When cubic perovskite BaMoO3 (space group Pm-3m) (double counting: following, bands: r2scan, kelvin: 600) is calculated with r²SCAN+DMFT at 600 K, paramagnetic, the DMFT spectral gap in the paramagnetic state is 0.0 eV.
We ran r²SCAN+DMFT at 600 K, paramagnetic on cubic Sr₄TaV₃O₁₂ (space group Im-3m, no. 229) (double counting: following, bands: r2scan, kelvin: 600) and found that its DMFT spectral gap in the paramagnetic state is 0.0 eV, its largest long-lived local moment along one axis in paramagnetic DMFT is 0.87 Bohr magnetons and its largest single-axis instantaneous local moment from dynamical mean-field theory is 1.68 Bohr magnetons.
When D03 FeCo₃ is calculated with r²SCAN+DMFT at 600 K with a fixed double counting, paramagnetic, the DMFT spectral gap in the paramagnetic state is 0.0 eV, the largest single-axis instantaneous local moment from dynamical mean-field theory is 2.58 Bohr magnetons and the largest long-lived local moment along one axis in paramagnetic DMFT is 2.22 Bohr magnetons.
When tetragonal TiSb₂ (titanium diantimonide) (space group I4/mcm, no. 140) is calculated with PBEsol+DMFT at 600 K with a fixed double counting, paramagnetic, the DMFT spectral gap in the paramagnetic state is 0.0 eV, the DMFT quasiparticle mass enhancement m*/mb is 1.20, the γ_DMFT per f.u. is 1.9 mJ/(mol K²), the largest single-axis instantaneous local moment from dynamical mean-field theory is 1.65 Bohr magnetons and the largest long-lived local moment along one axis in paramagnetic DMFT is 0.10 Bohr magnetons.
When tetragonal Ti₅Fe₃Rh₅Sn₅ (space group I-4m2, no. 119) (double counting: fixed, bands: r2scan, kelvin: 600) is calculated with r²SCAN+DMFT at 600 K with a fixed double counting, paramagnetic, the DMFT spectral gap in the paramagnetic state is 0.0 eV, the largest long-lived local moment along one axis in paramagnetic DMFT is 0.75 Bohr magnetons and the largest single-axis instantaneous local moment from dynamical mean-field theory is 1.77 Bohr magnetons.
We ran r²SCAN+DMFT at 600 K with a fixed double counting, paramagnetic on orthorhombic Ti₄In₂C (space group Pnnm, no. 58) (double counting: fixed, bands: r2scan, kelvin: 600) and found that its DMFT spectral gap in the paramagnetic state is 0.0 eV, its DMFT quasiparticle mass enhancement m*/mb is 1.22, its γ_DMFT per f.u. is 20.4 mJ/(mol K²), its largest long-lived local moment along one axis in paramagnetic DMFT is 0.23 Bohr magnetons and its largest single-axis instantaneous local moment from dynamical mean-field theory is 1.60 Bohr magnetons.
When tetragonal FeGa₄Al (space group I4/mcm, no. 140) is calculated with r²SCAN+DMFT at 600 K with a fixed double counting, paramagnetic, the DMFT spectral gap in the paramagnetic state is 0.0 eV, the DMFT quasiparticle mass enhancement m*/mb is 1.50, the γ_DMFT per f.u. is 15.6 mJ/(mol K²), the largest single-axis instantaneous local moment from dynamical mean-field theory is 1.77 Bohr magnetons and the largest long-lived local moment along one axis in paramagnetic DMFT is 0.58 Bohr magnetons.
We ran PBEsol+DMFT at 600 K with a fixed double counting, paramagnetic on tetragonal ThTcSi (space group P4/nmm, no. 129) and found that its DMFT spectral gap in the paramagnetic state is 0.0 eV, its DMFT quasiparticle mass enhancement m*/mb is 1.10, its γ_DMFT per f.u. is 7.0 mJ/(mol K²), its largest single-axis instantaneous local moment from dynamical mean-field theory is 1.67 Bohr magnetons and its largest long-lived local moment along one axis in paramagnetic DMFT is 0.10 Bohr magnetons.
When tetragonal ZrNi₄P₂ (space group P4₂/mnm, no. 136) is calculated with PBEsol+DMFT at 600 K with a fixed double counting, paramagnetic, the DMFT spectral gap in the paramagnetic state is 0.0 eV, the DMFT quasiparticle mass enhancement m*/mb is 1.31, the γ_DMFT per f.u. is 19.5 mJ/(mol K²), the largest single-axis instantaneous local moment from dynamical mean-field theory is 1.00 Bohr magnetons and the largest long-lived local moment along one axis in paramagnetic DMFT is 0.10 Bohr magnetons.
We ran r²SCAN+DMFT at 600 K with a fixed double counting, paramagnetic on tetragonal Zr₁₀RhSnSb₄ (space group I422, no. 97) and found that its DMFT spectral gap in the paramagnetic state is 0.0 eV, its DMFT quasiparticle mass enhancement m*/mb is 1.01, its γ_DMFT per f.u. is 26.7 mJ/(mol K²), its largest single-axis instantaneous local moment from dynamical mean-field theory is 1.24 Bohr magnetons and its largest long-lived local moment along one axis in paramagnetic DMFT is 0.07 Bohr magnetons.
When hexagonal BaNi₂Cu₃ (space group P6/mmm, no. 191) (double counting: fixed, bands: pbesol, kelvin: 600) is calculated with PBEsol+DMFT at 600 K with a fixed double counting, paramagnetic, the DMFT spectral gap in the paramagnetic state is 0.0 eV, the DMFT quasiparticle mass enhancement m*/mb is 1.27, the γ_DMFT per f.u. is 7.1 mJ/(mol K²), the largest long-lived local moment along one axis in paramagnetic DMFT is 0.10 Bohr magnetons and the largest single-axis instantaneous local moment from dynamical mean-field theory is 0.91 Bohr magnetons.
We ran PBEsol+DMFT at 600 K with a fixed double counting, paramagnetic on antiperovskite Ti₃TlC (double counting: fixed, bands: pbesol, kelvin: 600) and found that its DMFT spectral gap in the paramagnetic state is 0.0 eV, its DMFT quasiparticle mass enhancement m*/mb is 1.32, its γ_DMFT per f.u. is 12.8 mJ/(mol K²), its largest long-lived local moment along one axis in paramagnetic DMFT is 0.21 Bohr magnetons and its largest single-axis instantaneous local moment from dynamical mean-field theory is 1.62 Bohr magnetons.
We ran PBEsol+DMFT at 600 K with a fixed double counting, paramagnetic on cubic ZrCo₄In (space group F-43m, no. 216) (double counting: fixed, bands: pbesol, kelvin: 600) and found that its DMFT spectral gap in the paramagnetic state is 0.0 eV, its DMFT quasiparticle mass enhancement m*/mb is 1.70, its γ_DMFT per f.u. is 36.7 mJ/(mol K²), its largest long-lived local moment along one axis in paramagnetic DMFT is 0.44 Bohr magnetons and its largest single-axis instantaneous local moment from dynamical mean-field theory is 1.51 Bohr magnetons.
We ran PBEsol+DMFT at 600 K with U = 6.6 eV and a fixed double counting, paramagnetic on Fe9Co2 (space group C2/m) (u: 6.6, double counting: fixed, bands: pbesol, kelvin: 600) and found that its DMFT spectral gap in the paramagnetic state is 0.0 eV, its largest long-lived local moment along one axis in paramagnetic DMFT is 2.04 Bohr magnetons and its largest single-axis instantaneous local moment from dynamical mean-field theory is 2.48 Bohr magnetons.
We ran PBEsol+DMFT at 600 K with a fixed double counting, paramagnetic on NbCoC (space group P4/nmm) (double counting: fixed, bands: pbesol, kelvin: 600) and found that its DMFT spectral gap in the paramagnetic state is 0.0 eV, its DMFT quasiparticle mass enhancement m*/mb is 4.41, its γ_DMFT per f.u. is 78.2 mJ/(mol K²), its largest long-lived local moment along one axis in paramagnetic DMFT is 1.10 Bohr magnetons and its largest single-axis instantaneous local moment from dynamical mean-field theory is 1.69 Bohr magnetons.
We ran PBEsol+DMFT at 600 K with a fixed double counting, paramagnetic on trigonal Ni₂Rh₇ (space group P-31m, no. 162) and found that its DMFT spectral gap in the paramagnetic state is 0.0 eV, its DMFT quasiparticle mass enhancement m*/mb is 1.40, its γ_DMFT per f.u. is 50.5 mJ/(mol K²), its largest single-axis instantaneous local moment from dynamical mean-field theory is 1.31 Bohr magnetons and its largest long-lived local moment along one axis in paramagnetic DMFT is 0.20 Bohr magnetons.
When rhombohedral SrVO₃ (space group R-3m, no. 166) (double counting: following, bands: r2scan, kelvin: 600) is calculated with r²SCAN+DMFT at 600 K, paramagnetic, the DMFT spectral gap in the paramagnetic state is 0.0 eV, the largest long-lived local moment along one axis in paramagnetic DMFT is 0.58 Bohr magnetons and the largest single-axis instantaneous local moment from dynamical mean-field theory is 1.61 Bohr magnetons.
When tetragonal MnGaGe (space group P4/nmm, no. 129) is calculated with r²SCAN+DMFT at 600 K with a fixed double counting, paramagnetic, the DMFT spectral gap in the paramagnetic state is 0.0 eV, the largest single-axis instantaneous local moment from dynamical mean-field theory is 2.82 Bohr magnetons and the largest long-lived local moment along one axis in paramagnetic DMFT is 2.26 Bohr magnetons.
We ran r²SCAN+DMFT at 600 K with a fixed double counting, paramagnetic on orthorhombic FeB₄ (iron tetraboride) (space group Pnnm, no. 58) and found that its DMFT spectral gap in the paramagnetic state is 0.0 eV, its DMFT quasiparticle mass enhancement m*/mb is 1.17, its largest single-axis instantaneous local moment from dynamical mean-field theory is 1.57 Bohr magnetons and its largest long-lived local moment along one axis in paramagnetic DMFT is 0.12 Bohr magnetons. When it is measured, the band gap is 0 eV (a metal, no gap).
We ran PBEsol+DMFT at 600 K with U = 8 eV, paramagnetic on hexagonal Mn₂V₃O₈ (space group P6₃, no. 173) (u: 8.0, double counting: following, bands: pbesol, kelvin: 600) and found that its DMFT spectral gap in the paramagnetic state is 0.6 eV, its largest long-lived local moment along one axis in paramagnetic DMFT is 4.81 Bohr magnetons and its largest single-axis instantaneous local moment from dynamical mean-field theory is 4.83 Bohr magnetons.
When tetragonal Ti₃Cr₂Mn₃C₃ (space group P4/mmm, no. 123) (double counting: fixed, bands: r2scan, kelvin: 600) is calculated with r²SCAN+DMFT at 600 K with a fixed double counting, paramagnetic, the DMFT spectral gap in the paramagnetic state is 0.0 eV, the DMFT quasiparticle mass enhancement m*/mb is 1.37, the γ_DMFT per f.u. is 22.8 mJ/(mol K²), the largest long-lived local moment along one axis in paramagnetic DMFT is 0.46 Bohr magnetons and the largest single-axis instantaneous local moment from dynamical mean-field theory is 2.00 Bohr magnetons.
We ran r²SCAN+DMFT at 600 K with U = 4.5 eV, J = 0.35 eV and a fixed double counting, paramagnetic on tetragonal Cr₃P (space group I-4, no. 82) (u: 4.5, j: 0.35, double counting: fixed, bands: r2scan, kelvin: 600) and found that its DMFT spectral gap in the paramagnetic state is 0.0 eV, its DMFT quasiparticle mass enhancement m*/mb is 1.25, its γ_DMFT per f.u. is 12.8 mJ/(mol K²), its largest long-lived local moment along one axis in paramagnetic DMFT is 0.18 Bohr magnetons and its largest single-axis instantaneous local moment from dynamical mean-field theory is 1.81 Bohr magnetons.
When orthorhombic Mn₃Fe₂Ge₂Si (space group Cmcm, no. 63) (double counting: fixed, kelvin: 600) is calculated with r²SCAN+DMFT at 600 K with a fixed double counting, paramagnetic, the DMFT spectral gap in the paramagnetic state is 0.0 eV and the largest single-axis instantaneous local moment from dynamical mean-field theory is 3.06 Bohr magnetons.
We ran PBEsol+DMFT at 600 K with a fixed double counting, paramagnetic on V3Cr2 (space group I4/mmm) and found that its DMFT spectral gap in the paramagnetic state is 0.0 eV, its DMFT quasiparticle mass enhancement m*/mb is 1.27, its γ_DMFT per f.u. is 19.5 mJ/(mol K²), its largest single-axis instantaneous local moment from dynamical mean-field theory is 1.98 Bohr magnetons and its largest long-lived local moment along one axis in paramagnetic DMFT is 0.29 Bohr magnetons.